Calculations on cubic HfZn (space group Pm-3m) with r²SCAN yield an interband ε2 (3 eV) of 15 and an interband ε2 (5 eV) of 7.1.
Calculations on Fe5Sn (space group P-3m1) with r²SCAN (remark: metallic, and in good metals electrons carry most of the heat) yield a bulk over shear modulus of 2.67, a longitudinal sound speed of 5.14 km/s, a transverse sound speed of 2.57 km/s, a mean sound speed of 2.88 km/s, a Debye temperature of 363 K and a minimum lattice thermal conductivity of 1.0 W/(m K).
Calculations on TlGa2F9 (space group P321) with r²SCAN yield a volume of 12.7 Å³ per atom.
Calculations on interstitial O in Ca2V2O7 (space group C2/m) (in the growth that favours it most) with r²SCAN with HSE06 band edges yield a formation energy with Fermi level in mid gap of 2.19 eV.
Calculations on Ca2Ni4RhGe3 (space group P-4m2) with r²SCAN yield a resistivity times mean free path along worst axis of 28.5 ×10⁻¹⁶ Ω m² and a spin polarisation of current of 17 %.
With r²SCAN, we obtain for rhombohedral Mg7S2Se3Te2 (space group R3m) (biaxial ε∥ = -1%, (0001) plane) a calculated band gap of 1.94 eV.
Calculations on the (10-11) face of hexagonal TmCo4B (space group P6/mmm) (top layer Tm, then Co) with r²SCAN yield a work function of 3.39 eV.
With OFR2, we obtain for cubic Hf4Ta4Ti7Mn (space group P-43m) (constrained to the Hf4Ta4MnRu7 lattice) a density of states within about 0.4 eV of the Fermi level of 1.451 states/eV per atom.
Calculations on face-centered cubic Au (110) on a rhombohedral Bi2Se3 (0001) substrate with r²SCAN+rVV10 yield a shortest distance across of 2.60 Å and an interface dipole of 0.390 eV.
With r²SCANh, we obtain for CuIn3Sb2Te2 (space group P-4m2) a calculated band gap of 0.58 eV.
Calculations on monoclinic AgInTeSe (space group Cc) with r²SCAN+rVV10 (remark: without LO-TO splitting) yield a highest zone-center phonon frequency of 204 cm⁻¹.
Calculations on the (010) face of monoclinic LaSeO3F (space group P2_1/m) (t_film = 7.4 Å) with SevenNet-0 (machine-learned potential) (remark: doubtful: the cells may differ in a second way, such as a distortion that only some of them made, so their differences needn't come from the stated change) yield a surface energy of 0.31 J/m².
Calculations on the Y vacancy in cubic SrY2O4 (space group Fd-3m) (in the growth regime where the defect forms most readily) with r²SCAN with HSE06 band edges yield a formation energy with Fermi level at valence band top (charge +1) of 5.06 eV, a formation energy with Fermi level at valence band top (charge 0) of 6.01 eV, a formation energy with Fermi level at valence band top (charge -2) of 8.13 eV and a formation energy with Fermi level at valence band top (charge -3) of 10.01 eV.
With r²SCAN+rVV10, we obtain for hexagonal NbN (10-10) on a hexagonal Cr2AlC (0001) substrate a work of separation of 4.18 J/m², a shortest distance across of 1.89 Å and a contact potential of 0.937 eV.
With r²SCAN shifted to the HSE06 gap, we obtain for rhombohedral K2Hf(BO3)2 (space group R-3m) a refractive index at 589 nm (across c) of 1.74 and a refractive index at 589 nm (along c) of 1.67.
With HSE06 with spin–orbit coupling, we obtain for kesterite Ag2ZnGeSe4 a undoped Seebeck coefficient (a, 900 K) of -490 μV/K and a undoped Seebeck coefficient (c, 900 K) of -497 μV/K.
Calculations on Ca7Pt3 (space group P63mc) with LDA yield a bulk modulus of 42 GPa.
Calculations on Ca2Rh4GaGe3 (space group P-4m2) with r²SCAN yield a bulk modulus of 127 GPa.
With r²SCAN, we obtain for MnNi2Rh (space group P4/mmm) a quadrupole coupling size (Ni) of 3.96 MHz, a highest NQR line (Ni) of 1.99 MHz, a field gradient Vzz (Rh) of -3.30 ×10²¹ V/m² and a field gradient's asymmetry (Rh) of 0.00.
Calculations on TlAgMgSe2 (space group Cmme) with r²SCAN+rVV10 yield a mean electron effective mass of 0.30 electron masses.
Calculations on the (101) face of tetragonal RbBa4Sb3O (space group I4/mcm) (top layer half a plane of RbBa2, then Sb, from the bulk band edges) with HSE06 yield a surface electron affinity of 1.33 eV.
Calculations on tetragonal GdVO4 (space group I4_1/amd) with BEEF-vdW yield a lattice constant a of 7.312 Å and a lattice constant c of 6.413 Å. In the lab, it shows a = 7.223, c = 6.374 Å (293 K, diffraction).
Calculations on PrRuSn (space group Pnma) with r²SCAN yield a unscreened plasma energy of free electrons of 2.60 eV, a least unscreened plasma energy over polarisations of 1.91 eV, a lowest plasmon of 14.67 eV, a sunlight absorbed by an opaque piece of 48 %, a daylight through a 10 nm film of 26 % and a width of hyperbolic range of 0.00 eV.
Calculations on monoclinic Fe6NiRh4Ga (space group P2/m) (double counting: fixed, bands: pbesol, kelvin: 600) with PBEsol+DMFT at 600 K with a fixed double counting yield a magnetic ions' share of the states at the poorer edge of the gap by DMFT, taken as 0 if there is no gap or a wide band sets it of 0.00 % and a mean lasting moment of the Fe atoms by DMFT of 2.62 μB.
With r²SCAN, we obtain for tetragonal La3In4Ge (space group I4/mcm) a volume of 28.7 Å³ per atom.
Calculations on ScRu2 (space group P63/mmc) with r²SCAN yield an absorption of a small sphere in water (400 to 700 nm) of 9.8 μm²/μm³ and an absorption of a small sphere in water (700 to 1350 nm) of 3.0 μm²/μm³.
Calculations on AgAs2 (space group P21/c) with r²SCAN shifted to the HSE06 gap yield a refractive index at 589 nm (at 43° from a) of 3.59, a refractive index at 589 nm (at 20° from c) of 4.39 and a refractive index at 589 nm (along b) of 4.72.
With r²SCAN+U, we obtain for triclinic BiCoO(AsO4) (space group P-1) (T/K = 600) a lattice thermal conductivity (a) of 1.9 W/(m K), a lattice thermal conductivity (b) of 1.6 W/(m K) and a lattice thermal conductivity (c) of 2.0 W/(m K).
With r²SCAN with HSE06 band edges, we obtain for Al on Ge's site in Bi2Ge3O9 (space group P63/m) (remark: further charges may be stable) a transition level above valence band (0/-1) of 0.95 eV and a transition level below conduction band (0/-1) of 3.58 eV.
With r²SCAN+U, we obtain for triclinic Cs2Cu(SeO4)2 (space group P-1) an energy above hull of 0.0 meV/atom and a density of 3.72 g/cm³.
Calculations on orthorhombic ZnNi4O5 (space group Immm) with r²SCAN+U yield a net magnetic moment of 0.00 μB per atom.
With HSE06, we obtain for Zn at the Al position adjacent to Zr at the Al position in AlN a transition level above valence band (+1/0) of 0.42 eV, a transition level below conduction band (+1/0) of 5.18 eV, a transition level above valence band (0/-1) of 5.04 eV and a transition level below conduction band (0/-1) of 0.56 eV.